Al4MgLi (F-43m, #216)
functional: HSE06 hybrid DFT
calculated band gap Eg: 0.00 eV

TiSe3 (P21/m, #11)
functional: GW (G₀W₀@HSE06)
calculated band gap Eg: 0.73 eV

BiCa2Ba2SbSe (I4mm, #107)
functional: HSE06 hybrid DFT
calculated band gap Eg: 0.97 eV

BaHfAs2O8 (C2/m, #12)
functional: GW (G₀W₀@r²SCAN)
calculated band gap Eg: 7.22 eV

Ga8In4Zn2Li6Se12S5 (P-3m1, #164)
functional: HSE06 hybrid DFT
calculated band gap Eg: 1.33 eV

Zr4N2O5 (I4cm, #108), -2% biaxial strain in the (110) plane
functional: rev-vdW-DF2
calculated band gap Eg: 2.30 eV

PuNp3Tl3Se8 (R-3m, #166)
functional: HSE06 hybrid DFT
calculated band gap Eg: 0.42 eV

GaY6Se4 (Cmcm, #63)
functional: HSE06 hybrid DFT
calculated band gap Eg: 0.00 eV

corundum-type In2O3 (R-3c)
functional: evGW0
calculated band gap Eg: 3.20 eV
expt.: optical gap 3.7 eV (corundum (α))

ordered Hf0.5Zr0.5N (I41/amd, #141)
functional: DFT (PBEsol)
calculated band gap Eg: 0.00 eV

Al2Ag10Ca (Fmmm, #69)
functional: r2SCAN meta-GGA
calculated band gap Eg: 0.00 eV

beta-MoO3
functional: HSE06 hybrid DFT
calculated band gap Eg: 3.05 eV
expt.: MoO3 (orthorhombic, Pnma): band gap 3.03 eV (powder, UV-vis diffuse reflectance)

Al4Re3MnY2C2 (Fmmm, #69), on the lattice of Y2MnFe3Al4C2
functional: rMS-RPBEl
calculated band gap Eg: 0.00 eV

tetrataenite (FeNi)
functional: HISS
calculated band gap Eg: 0.00 eV

rock-salt LaP (Fm-3m)
functional: r²SCAN+rVV10
calculated band gap Eg: 0.00 eV

Tl4Sr2BaO9 (R32, #155)
functional: r2SCAN meta-GGA
calculated band gap Eg: 0.45 eV

Ag3NaC4N4S4 (P1, #1)
functional: sX-LDA
calculated band gap Eg: 3.70 eV

BeZnCd4Te6 (Cm)
functional: r2SCAN meta-GGA
calculated band gap Eg: 1.62 eV

AlTa2O6 (001) (P42/mnm, #136), 13.4 Å film
functional: optB88-vdW
calculated band gap Eg: 0.00 eV

InPd5Ge (P4/mmm, #123)
functional: DFT-LDA
calculated band gap Eg: 0.00 eV

AuMoFr2I6 (Fm-3m, #225)
functional: r2SCAN meta-GGA
calculated band gap Eg: 0.22 eV

PtRh2W (Amm2, #38)
functional: r2SCAN meta-GGA
calculated band gap Eg: 0.00 eV

Cu4S2Cl5 (P-1)
functional: HSE06 hybrid DFT
calculated band gap Eg: 0.00 eV

HgC3N2H6Cl2 (Fddd)
functional: HSE06 hybrid DFT
calculated band gap Eg: 3.75 eV

Fe5W (P4/mmm, #123)
functional: r2SCAN meta-GGA
calculated band gap Eg: 0.00 eV

CdI2-type CoBr2
functional: r²SCAN0
calculated band gap Eg: 5.02 eV
expt.: CoBr2 (P-3m1): band gap 3.0 eV (film, 1 layer, scanning tunnelling spectroscopy)

GaMg2AgTe4 (I-42m, #121)
functional: HSE06 hybrid DFT
calculated band gap Eg: 2.18 eV

Pd2Nb (Immm, #71)
functional: HSE12s
calculated band gap Eg: 0.00 eV

ordered InTe0.75S0.25 (Pm, #6)
functional: TASK
calculated band gap Eg: 0.16 eV

Al2PtCa (R3m, #160)
functional: r²SCAN+SOC
calculated band gap Eg: 0.00 eV

AuNCO (R-3), at 4 GPa
functional: HSE06 hybrid DFT
calculated band gap Eg: 2.87 eV

In2AlP2As (P-3m1)
functional: HSE06 hybrid DFT
calculated band gap Eg: 0.00 eV